Computed values

the Pd-Ag-Sn compound Pd2AgSn (space group P4/mmm, #123) was studied in MACE-MPA-0 (machine-learned potential), where its E_f equals -0.33 eV per atom.
H4 Li1 O14 P4 V1 (space group P-1, #2) was studied in r²SCAN+U+rVV10, where its E_f equals -2.13 eV per atom.
Within r²SCAN+U+rVV10, Li5MnI8 (space group Cmmm) is found to have an E_f of -1.12 eV per atom.
the Sc-Hf-Fe compound ScHfFe2 (space group P4/mmm, #123) was studied in r2SCAN, where its E_f equals 0.01 eV per atom.
Within r²SCAN+rVV10, thallium copper tin telluride (Tl2Cu2SnTe4) (space group Ibam, #72) is found to have an E_f of -0.19 eV per atom.
the Zr-Cu-Ga compound ZrCu6Ga6 (space group Immm, #71) was studied in r2SCAN, where its E_f equals -0.27 eV per atom.
barium neodymium sulfide (BaNd2S4) (space group Pnma, #62) was studied in r2SCAN, where its E_f equals -2.44 eV per atom.
Within r2SCAN, As1 Ca1 K1 O4 (space group Cmcm, #63) is found to have an E_f of -2.27 eV per atom.
Ni2AuSn (space group Cmcm) was studied in LDA (remark: doubtful: it includes the strain energy of another functional's geometry), where its E_f equals -0.15 eV per atom.
Within r2SCAN, the Nb-V-Ni-Ir compound NbVNiIr (space group Pmmm, #47) is found to have an E_f of -0.39 eV per atom.
Within r2SCAN, the Ca-Mg compound Ca3Mg2 (space group P4/mbm, #127) is found to have an E_f of -0.03 eV per atom.
Within r2SCAN, iron titanium nitride (FeTiN2) (space group Pnma, #62) is found to have an E_f of -1.01 eV per atom.
When SnS2 (P-3m1) is measured, the formation enthalpy is -40 kcal/mol (298 K). tin sulfide (SnS2) (space group P21/c, #14) was studied in HSE06+D3, where its E_f equals -0.37 eV per atom.
Within PBEsol, Cd2 Mg1 Se2 Te1 (space group Cmc21, #36) is found to have an E_f of -0.70 eV per atom.
Experiment gives Pd3In (I4/mmm) a formation enthalpy of -212.6 kJ/mol (powder, 320 K, liquid-tin solution calorimetry). Within SCAN+rVV10, the Pd-In compound Pd3In (space group Fm-3m, #225) is found to have an E_f of -0.45 eV per atom.
copper aluminum protactinium oxide (Cu3Al4PaO12) (space group Im-3, #204) was studied in r2SCAN, where its E_f equals -2.52 eV per atom.